| formula | space group | case | theory | remark | result | measured |
|---|---|---|---|---|---|---|
| Mo₃Au | Fm3̄m, no. 225 | - | GGA-PBEsol | - | density of states within about 0.4 eV of the Fermi energy 1.152 states/eV per atom; highest Γ-point phonon frequency of the simulation cell 156.9 cm-1 | - |
| YCuS₂ | C2/m, no. 12 | - | r²SCAN | - | calculated E_g (direct) 2.19 eV | - |
| URhSi | P6̄2m, no. 189 | - | r²SCAN | the magnetic order is undecided | net magnetic moment μ 0.00 μ_B/atom | URhSi (Pnma): saturation moment per atom 0.1667 μB (single crystal, 1.5 K, magnetization) |
| KAuTe | Pmma, no. 51 | temperature: 600, doping: 20 | r²SCAN | - | thermoelectric power factor (PF) along the most favorable axis divided by that of an untextured polycrystal, for holes 2.31 | - |
| LiF (lithium fluoride) | P6₃/mmc, no. 194 | - | r²SCAN | - | formation energy from the elements -3.13 eV atom⁻¹ | LiF (Fm-3m): formation enthalpy -611.7 kJ/mol, or -3.17 eV/atom (298 K) |
| Fe₄Co₃Ni | I4/mmm, no. 139 | +2.4% isotropic strain within the (100) plane | GGA-PBE | - | atomic volume 11.9 Å3/atom | - |
| Li₂SiN₂ | P3̄m1, no. 164 | - | r²SCAN | - | calculated density 2.95 g/cm^3; ΔE vs. competing phases 338 meV atom⁻¹; atomisation energy per atom 4.26 eV atom⁻¹ | - |
| CuZn2GaS4 | I-42m | +0.75% uniaxial strain along [001] | LDA | - | calculated electronic band gap 1.24 eV | - |
| Pd₅Hg₄Sb | P4/mmm, no. 123 | wavelength: 633, thickness: 10 | GGA-PBEsol | - | smallest principal plasma frequency ħω_p 4.42 eV; optical reflectivity at a wavelength of 633 nm 58 %; localized surface plasmon resonance quality factor −ε_1/ε_2 at 633 nm 0.48; L* colour parameter 78; redness (a*) 1; color coordinate b* 7 | - |
| NaLa3V4O12 | P1 | - | r2SCAN+U | - | calculated density 5.97 g/cm^3; ΔE vs. competing phases 3 meV atom⁻¹ | - |
| zinc-blende cadmium telluride | F4̄3m, no. 216 | - | GGA-PBEsol | - | bulk modulus 41 GPa | bulk modulus 42 GPa (cubic ZnS type, mean cation polyhedral modulus, equals crystal's by symmetry) |
| Na₂F | P3̄m1, no. 164 | - | r²SCAN | - | formation energy from the elements -1.85 eV atom⁻¹ | - |
| LaGaGeI | R3̄m, no. 166 | temperature: 300 | Boltzmann equation in r2SCAN+D4 | - | orientation-averaged phonon thermal conductivity at room temperature from r²SCAN Boltzmann transport calculations 4.39 W m⁻¹ K⁻¹ | - |
| TiWN | I4₁md, no. 109 | - | optB88-vdW | doubtful: it includes the strain energy of another functional's geometry | formation energy from the elements -1.00 eV atom⁻¹ | - |
| Cs₆HgBiF₂ | Fm3̄m, no. 225 | - | r²SCAN | - | shear elastic modulus 5 GPa; modulus of elasticity in tension 13 GPa | - |
| perovskite barium zirconium sulfide | Pnma, no. 62 | - | r²SCAN | - | calculated density 4.29 g/cm^3; ΔE vs. competing phases -26 meV atom⁻¹; atomisation energy per atom 5.46 eV atom⁻¹ | - |
| double perovskite Cs₂TlAgCl₆ | - | - | r2SCAN+rVV10 | - | atomic volume 29.0 Å3/atom | - |
| Co₈H | Fm3̄m, no. 225 | transition: Curie | PBE force theorem, mean field | - | mean-field T_C from force-theorem exchange parameters 1495 K | - |
| LiBC₂O₆ | I4̄2d, no. 122 | - | HSE | - | atomic volume 10.2 Å3/atom | - |
| orthorhombic lanthanum tantalate | - | - | GGA-PBE | - | atomic volume 14.1 Å3/atom | volume 13.70 Å³/atom (diffraction) |
| Li₂Mn₃O₆ | C2/m, no. 12 | - | r²SCAN | - | net magnetic moment μ 0.00 μ_B/atom | - |
| LiCoO₂ (lithium cobalt oxide) | I4̄2d, no. 122 | - | r²SCAN | - | largest atom-resolved magnetic moment 2.61 μB; saturation magnetization 0.00 T | - |
| TaVW₂ | P4/mmm, no. 123 | - | MACE-MPA-0 (machine-learned potential) | - | atomic volume 16.0 Å3/atom | - |
| NaZnAs | P6̄m2, no. 187 | - | r2SCAN+rVV10 | - | atomic volume 22.2 Å3/atom | - |